Compound; Space group; Case; Method; Average volume per atom [A^3/atom]; experiment
rhombohedral LaAlO3; -; -; PET-MAD-S 1.6 (machine-learned potential); 10.8; volume = 11.05 Å³/atom (diffraction)
orthorhombic Sb2S3; -; non-spin-polarized; r²SCAN+rVV10; 24.7; Sb2S3 (Pnma): volume = 24.41 Å³/atom (diffraction)
alpha-Zr; -; under 6 GPa; EAM (force field); 22.2; Zr (P63/mmc) at ambient pressure: volume = 23.28 Å³/atom (diffraction)
B8S15; #8; -; r2SCAN; 33.6; -
HfTiNbN3; #107; -; MACE-MPA-0 (machine-learned potential); 10.9; -
YNi2P2; #139; -; PBEsol; 13.6; -
wurtzite GaP; -; -; GFN1-xTB (tight binding); 22.5; GaP (F-43m): volume = 20.24 Å³/atom (diffraction)
Zr3ScRu4; #229; -; PBEsol; 16.6; -
InCu2Sn; #187; -; r2SCAN; 18.4; -
KInBr4; Ama2; -; r²SCAN+rVV10; 36.3; KInBr4 (Pnna): volume = 35.49 Å³/atom (diffraction)
TmZn2; Imma; -; r2SCAN; 18.8; volume = 19.50 Å³/atom (diffraction)
TiCuGe2; P4/nmm; -; PBEsol; 14.6; -
Mg6Pb2Si; Immm; -; r2SCAN; 24.7; -
ZrHfC; R3m; -; LDA; 15.9; -
wurtzite ZnTe; P63mc; at 3 GPa; bond-order (force field); 26.2; ZnTe (P63mc) at ambient pressure: volume = 27.59 Å³/atom (diffraction)
RbY3Zn4Te2; #160; -; r2SCAN; 27.0; -
PdPtTe4; #10; -; r²SCAN+rVV10; 24.7; -
O3-NaRhO2; R-3m; -1.5% biaxial strain in the (0001) plane; WC; 10.7; unstrained NaRhO2 (R-3m): volume = 10.75 Å³/atom (diffraction)
4Hc-TaSe2; P63mc; -; optB86b-vdW; 21.9; volume = 21.75 Å³/atom (diffraction)
MoCoB; #62; -; PBE; 10.2; volume = 10.26 Å³/atom (diffraction)
Ga3Al2N2Sb3; #8; -; PBEsol; 19.8; -
ZrMnAl2; #123; -; r2SCAN; 16.6; -
BaAl2; #194; -; r2SCAN; 26.2; -
A15 Nb3Au; -; -; r²SCAN+SOC; 17.7; volume = 17.73 Å³/atom (diffraction)